Crystal, Symmetry, Case, Theory, Remark, Result, experiment
RbKPdH2, I4mm, -, r²SCAN, -, m_e* 0.38 m0, -
Hf2NiSb, P21/m, -, r²SCAN, -, N_5d(E_F) of Hf in states/(eV·Hf atom) 0.88; N_3d(E_F) of Ni in states/(eV·Ni atom) 0.64; N_5s(E_F) of Sb in states/(eV·Sb atom) 0.009; N_5p(E_F) of Sb in states/(eV·Sb atom) 0.10, -
ordered SnS0.5Se1.5, Cm, "two-dimensional structure, 1 layer", r2SCAN+D3(BJ), -, cleaving energy 0.29 J/m^2, -
MnRh2Ir, I4/mmm, -, r²SCAN, -, η of the EFG at Mn 0.00; electric field gradient V_zz at Rh 1.85 ×10²¹ V/m²; η of the EFG at Rh 0.00, -
Mg7Al, I4/mmm, "neutral native magnesium interstitial, 40-atom cell", GGA-PBEsol, -, average DOS within approximately ±0.4 eV of the Fermi level 0.419 states/eV per atom, -
ordered RhIn0.2Al0.8, P4/mmm, -, "r2SCAN, from the optical spectrum", -, intraband plasma energy ħω_p 4.63 eV, -
ordered In0.5Al0.5P, P-4m2, +2% biaxial strain in the (001) plane, PET-OMat-S+D3(BJ) (machine-learned potential), -, energy relative to the unstrained structure 5.716 meV per atom; average in-plane stress (tensile positive) 2.008 GPa, -
LiLu2TaO6, P21/c, on the lattice of LiLa2TaO6, GGA-PBEsol, -, lowest zone-centre optic mode frequency (negative when imaginary) -61.44 cm^-1; mean high-frequency relative permittivity 4.412; directionally averaged long-wavelength refractive index 2.101, -
Sc2TeO6, P321, -, r²SCAN, -, one-dimensional rms displacement of Sc atoms at 0 K 0.041 Å; one-dimensional rms displacement of Te atoms at 0 K 0.028 Å; one-dimensional rms displacement of O atoms at 0 K 0.054 Å, -
Y3MgPd4, P4/mmm, -, r²SCAN, -, 4d-projected electron count per Y site in the occupied bands 2.0; barycentre of the filled part of the Y 4d band referenced to the Fermi energy -2.55 eV; 4d-projected electron count per Pd site in the occupied bands 9.4; barycentre of the filled part of the Pd 4d band referenced to the Fermi energy -3.36 eV, -
Al2Ge2O7, C2/c, -, AFQMC on the volume (with the RPA's size correction), -, B_AFQMC 116 GPa; volume from auxiliary-field quantum Monte Carlo 11.48 Å3/atom; relative AFQMC correction to the equilibrium volume 0.2 %, volume 11.39 Å³/atom (diffraction)
Cs2RbTl3Cl6, C2/m, -, r2SCAN+rVV10, -, mean atomic volume 35.5 Å3/atom, -
TlMn3O8, C2/m, -, r2SCAN+U, -, net magnetization 0.50 μ_B/atom, -
YIrIn4, Pmma, -, r²SCAN, -, N_4d(E_F) of Y in states/(eV·Y atom) 0.59; N_5d(E_F) of Ir in states/(eV·Ir atom) 0.32; N_5s(E_F) of In in states/(eV·In atom) 0.068; N_5p(E_F) of In in states/(eV·In atom) 0.13, -
La6MnSn2S14, P3, -, r²SCAN, -, net magnetization 0.22 μ_B/atom, -
CsK2YNb2O8, P-3m1, -, r²SCAN, -, bulk elastic modulus 46 GPa, -
RuRhZnSn, F-43m, "(110) surface, 6.5 Å film", GGA-PBEsol, -, surface energy per unit area 1.78 J/m^2, -
Sn4Bi, P21/c, -, HSE, -, calculated E_g (with SOC) 0.00 eV, -
Tl3Ca2OsO6, C2/m, -, r²SCAN, -, calculated minimum direct energy gap 0.47 eV; calculated E_g (with SOC) 0.24 eV, -
Cs3NaS, Pm-3m, -, SOGGA, -, lowest zone-centre optic mode frequency (negative when imaginary) 18.88 cm^-1; n_e − n_o 0.000, -
BeCr2O4, Pnma, -, r2SCAN+U, -, calculated electronic band gap 3.04 eV, -
CsTlSnCl6, P312, -, HSE, -, calculated minimum direct energy gap 3.84 eV; calculated E_g (with SOC) 3.68 eV; calculated smallest direct gap including spin–orbit coupling (SOC) 3.82 eV, -
Li3NiCo2O6, C2/m, -, r2SCAN+U, -, formation energy per atom -1.62 eV/atom, -
Pd7Cu5(100) surface, C2/m, 10.8 Å film, MACE-MPA-0 (machine-learned potential), -, surface energy per unit area 1.49 J/m^2, -
Sr4Cu4BiSb3, Imm2, -, r²SCAN, -, formation energy per atom -0.79 eV/atom, -
Cu2ZnSnTe2Se2, C2, -, r2SCAN with spin–orbit coupling, "The undoped crystal's own electrons and holes change the coefficient by 10 μV/K or more up to 10¹⁹ per cm³ at 300 K, up to 10²⁰ at 600 K and up to 10²⁰ at 900 K, and the second set's often at heavier doping and lower temperature too. Those values, of which some even have their sign reversed, hang on the gap, and on giving electrons and holes the same relaxation time. r2SCAN usually makes a gap too narrow. HSE06 gives these bands a gap of 0.50 eV", undoped Seebeck coefficient α at 300 K (scattering rate ∝ DOS) -131 uV/K; undoped Seebeck coefficient α at 600 K (scattering rate ∝ DOS) -110 uV/K; undoped Seebeck coefficient α at 900 K (scattering rate ∝ DOS) -91 uV/K, -
Ba3CeMgS6, R-3c, -, r2SCAN+rVV10, -, shortest Mg–S distance 2.60 Å; shortest Ce–S distance 2.74 Å; shortest Ba–S distance 3.15 Å, -
AgCoF4(010) surface, Cmmm, 3.6 Å film, GGA-PBEsol, not the ground state, net magnetization 0.64 μ_B/atom, -
CsCaErBr6, P312, -, r2SCAN+rVV10, -, electron eff. mass (ab plane) 3.6 m0; electron effective mass along [001] 5.4 m0, -
Zr3RhCu2, Cmmm, -, r²SCAN, -, ρ × λ (worst axis) 17.1 ×10⁻¹⁶ Ω m², -
Tl2USe2S2, Immm, -, r2SCAN+rVV10, -, electron effective mass m_e* along the a direction 1.0 m0; m_e* along b 3.3 m0; electron effective mass along [001] 3.8 m0, -
CaCu2Al3, P6/mmm, -, r²SCAN, -, mean atomic volume 16.9 Å3/atom, -